crystal & space group & case & functional & remark & result & experiment \\
\hline
Sn1 Ti1 Zr1 & P4/nmm & - & r2SCAN meta-GGA & - & sizes of spin moments (with spin-orbit coupling, Ti) 0.88 μB; net spin moment (with spin-orbit coupling) 1.05 μB per formula unit & - \\
CdMnS2 & P3m1 & - & r2SCAN+DMFT at 600 K & - & magnetic ions' share of the states at the poorer edge of the gap by DMFT, taken as 0 if there is no gap or a wide band sets it 0.00 % & - \\
Br4 K2 Pt1 & P4/mmm & - & r2SCAN+rVV10 & - & energy above hull 36 meV/atom; cohesive energy 3.25 eV/atom; density 4.33 g/cm³; formation energy with spin-orbit coupling -1.253 eV/atom & formation enthalpy = -1.367 eV/atom \\
Pd4 Si1 & Fdd2 & - & r2SCAN meta-GGA & - & states at the Fermi level 0.45 per eV per atom & - \\
amorphous Ge$_{27}$Te$_{17}$Se$_{56}$ & - & - & r2SCAN+rVV10 & a learned potential made the glass & electronic dielectric constant 7.47; static dielectric constant 10.7 & - \\
RuCu2 & P-3m1 & - & PET-OMat-S (machine-learned potential) & - & volume 12.7 Å³/atom & - \\
Er2 O7 V2 & Fd$\bar{3}$m & - & r2SCAN+U & 4f levels left out & computed band gap 0.53 eV & - \\
C$_{6}$H$_{13}$InO$_{3}$ & P1 & - & r2SCAN+rVV10 & - & computed band gap 4.21 eV & - \\
Cl4 W1 & P$\bar{1}$ & - & r2SCAN+U+rVV10 & - & volume 24.6 Å³/atom & - \\
Au1 Cu2 Rb1 S2 & C2/m & - & HSE06 hybrid DFT & - & computed band gap 2.21 eV & - \\
As3 Sc1 Te6 & R3m & - & PET-OMAD-S+D3(BJ) (machine-learned potential) & - & volume 25.8 Å³/atom & - \\
Cs2 Sb1 & Pnma & - & r2SCAN+rVV10 & - & distance to the next valence band 0.00 eV & - \\
(0 0 1) O6 Sc3 Y1 surface & P2$_{1}$/m & outermost layer O, subsurface ScO & r2SCAN meta-GGA & - & surface energy 1.65 J/m2 & - \\
Li2AuTl & F-43m & - & r2SCAN meta-GGA & - & interband ε2 (0.5 eV) 12; interband ε2 (0.75 eV) 14; interband ε2 (1 eV) 22; interband ε2 (1.25 eV) 30; interband ε2 (1.5 eV) 13; interband ε2 (2 eV) 4.0 & - \\
Sc3Si4Bi3 & P21/c & - & r2SCAN+rVV10 & - & volume 22.8 Å³/atom & - \\
Bi1 O4 V1 & Pbcn & Pm$_{\mathrm{Bi}}$ defect, at the allowed chemical potentials that minimize its formation energy & r2SCAN with HSE06 band edges & - & formation energy with Fermi level in mid gap 0.25 eV & - \\
As1 P1 S3 & Ima2 & - & r2SCAN+rVV10 & - & volume 27.2 Å³/atom & - \\
N2 Ti1 V1 & P4/mmm & temp. 600 K & r2SCAN meta-GGA & - & median free path (heat carriers) 55 nm; median speed (heat carriers) 5.2 km/s; median lifetime (heat carriers) 9.4 ps & - \\
Cu2 S3 Se1 Si1 Zn1 & Cm & conduction electrons & HSE06 with spin–orbit coupling & - & Seebeck coefficient at 600 K (doping 1e+18 per cm³) -397 μV/K; Seebeck coefficient at 600 K (doping 1e+19 per cm³) -209 μV/K; Seebeck coefficient at 600 K (doping 1e+20 per cm³) -94 μV/K & - \\
Cr$_{3}$Ge/Ge(100) Schottky contact & - & - & r2SCAN meta-GGA & - & interface energy 1.78 J/m² & - \\
(1 1 1) Ac1 Al2 La1 O6 surface & P4/mmm & - & r2SCAN meta-GGA & - & surface energy 1.76 J/m2 & - \\
C6H15SSb & P31c & - & r2SCAN+rVV10 & - & electron mass (in the ab plane) 1.4 m_e; electron mass (along c) 3.4 m_e & - \\
cubic Pb$_{2}$ScTaO$_{6}$ & - & - & HSE06 hybrid DFT & - & computed least direct gap 3.65 eV; computed band gap with spin-orbit coupling 3.26 eV; computed least direct gap with spin-orbit coupling 3.26 eV & - \\
Sr2In2SnS7 & P21/m & - & r2SCAN+rVV10 & - & lattice thermal conductivity in its best direction at 300 K by the Boltzmann equation in r2SCAN 3.34 W/(m K) & - \\
Mn1 Rb1 Te2 & I$\bar{4}$m2 & - & r2SCAN meta-GGA & - & volume 35.5 Å³/atom & - \\
Ca1 Fe1 O8 S2 & C2/m & - & HSE06 hybrid DFT & without LO-TO splitting & top optical phonon 1259 cm-1 & - \\
2H-WS2 & P63/mmc & - & r2SCAN+rVV10 & without LO-TO splitting & top optical phonon 444 cm-1 & highest zone-centre phonon = 438.3 cm⁻¹ (powder, 300 K, infrared reflectance) \\
Co2 In2 Zr3 & Cmmm & - & r2SCAN meta-GGA & - & field gradient Vzz (Co) 2.56 ×10²¹ V/m²; field gradient's asymmetry (Co) 0.78; quadrupole coupling size (Co) 26.0 MHz; highest NQR line (Co) 5.22 MHz; field gradient Vzz (In) -10.0 ×10²¹ V/m²; field gradient's asymmetry (In) 0.07 & - \\
Hg2 Mg1 S3 & Cmc2$_{1}$ & S$_{\mathrm{i}}$ defect & HSE06 hybrid DFT & further charges may be stable & transition level above valence band (+4/+3) 0.06 eV; transition level below conduction band (+4/+3) 1.69 eV; transition level above valence band (+3/+2) 0.10 eV; transition level below conduction band (+3/+2) 1.65 eV; transition level above valence band (+2/0) 0.76 eV; transition level below conduction band (+2/0) 1.00 eV & - \\
Ba1 Hf2 O7 S1 Sr3 & Cmmm & - & r2SCAN meta-GGA & - & hole self-trapping energy 0.44 eV; depth of the self-trapped hole's level 1.66 eV & - \\
Ge1 I6 K2 O18 & R$\bar{3}$ & - & r2SCAN meta-GGA & - & electrons per atom (filled shells, I 5p) 2.2; band centre from the valence band top (filled shells, I 5p) -5.01 eV; electrons per atom (filled shells, O 2p) 4.9; band centre from the valence band top (filled shells, O 2p) -2.28 eV & - \\
Sr2Ag(PO4)2 & C2/m & at 600 K & r2SCAN meta-GGA & - & frequency below which heat is carried in 100 nm grains (50%) 60 cm-1; frequency below which heat is carried in 100 nm grains (90%) 262 cm-1 & - \\